DFT results

Compound	Symmetry	System	Functional	Remark	Result	experimental value
Lu6Co22P	Fm-3m	-	r2SCAN	-	theoretical density 10.07 g/cm³; decomposition energy (negative if stable) 56 meV atom⁻¹; cohesive energy per atom 4.80 eV/atom; density of states at the Fermi level 0.58 per eV per atom	-
Ti₂KN₃	P-3m1	-	PBEsol	-	ε(0) 85.8	-
Rh₈Ru	I4/mmm	-	r2SCAN	-	total magnetic moment per atom 0.00 μB/atom	-
alumotantite (aluminum tantalate)	-	uniaxial [010] strain of +1%	PBEsol	-	E_strained − E_unstrained 0.907 meV atom⁻¹; uniaxial stress σ (positive in tension) 3.128 GPa	-
VSi3	I4/mmm	-	PBEsol	without LO-TO splitting	top zone-centre optical mode 342 cm-1	-
GeTe2	Pna21	-	HSEsol	-	total magnetic moment per atom 0.00 μB/atom	-
PbIn2S4	Pnma	temperature: 300	Boltzmann equation in r2SCAN+rVV10	-	isotropic average of the lattice thermal conductivity tensor at room temperature (Boltzmann transport, r2SCAN meta-GGA) 0.73 W m-1 K-1; lattice contribution to the thermal conductivity along the least conducting axis at room temperature, calculated by solving the BTE with the r²SCAN functional 0.57 W m-1 K-1; ratio of κL in the most conductive direction to that in the least conductive at room temperature (Boltzmann transport, r²SCAN) 1.82; mode-averaged phonon linewidth normalized by frequency at room temperature in r2SCAN with van der Waals corrections 6.0 %; coherence fraction κC/(κP + κC) at room temperature in vdW-corrected r2SCAN 39 %	-
CaF2-type cobalt disilicide	-	-	PET-OMAD-S (machine-learned potential)	-	bulk modulus 195 GPa	CoSi2 (Fm-3m): bulk modulus 158 GPa (298 K, 660 A film on Si(100), from fitted C11 and C12, Brillouin scattering)
IrMn	I4₁/amd	-	a learned potential, on a structure that the potential relaxed and DFT didn't	-	volume after relaxation with a machine-learning interatomic potential instead of DFT 13.43 Å^3/atom; formation energy from a machine-learning potential on its own relaxed structure without DFT relaxation -0.223 eV/atom; ΔE_MLIP vs. competing phases (MLIP-relaxed, not DFT-relaxed) 72 meV atom⁻¹	IrMn (P4/mmm): volume 13.53 Å³/atom (diffraction)
Sr(BrO₃)₂·H₂O	C2/c	-	r2SCAN	-	maximum zone-center phonon frequency without the nonanalytic correction 3642 cm-1; phonon frequency ω of the strongest Raman-active mode with 700 < ω < 1400 cm⁻¹ 844 cm-1; absolute Raman efficiency of the dominant line in the 700–1400 cm⁻¹ window 287.7 10⁻⁹ per cm and steradian; combined scattering efficiency of all Raman peaks from 700 to 1400 cm⁻¹ (longitudinal optical phonons omitted) 633.9 10⁻⁹ per cm and steradian; peak area of the strongest Raman mode in the 700–1400 cm⁻¹ region normalized to the area of the entire spectrum 30 %	-
zinc blende gallium nitride	-	+3% biaxial strain in (110), no Poisson relaxation	LDA	-	electron effective mass 0.13 m₀	unstrained GaN (zincblende, F-43m): electron mass 0.15 m_e
cubic magnesium silicide	-	uniaxial [001] strain of -1.5%	PBEsol	-	theoretical density 2.034 g/cm³; mean nearest-neighbour (NN) spacing 2.730 angstrom; shortest center-to-vertex distance in the Si coordination polyhedron 2.730 angstrom; d_max from Si to its first coordination shell 2.730 angstrom; mean transverse strain ε_trans 0.264 %	unstrained Mg2Si (Fm-3m): density 1.95 g/cm³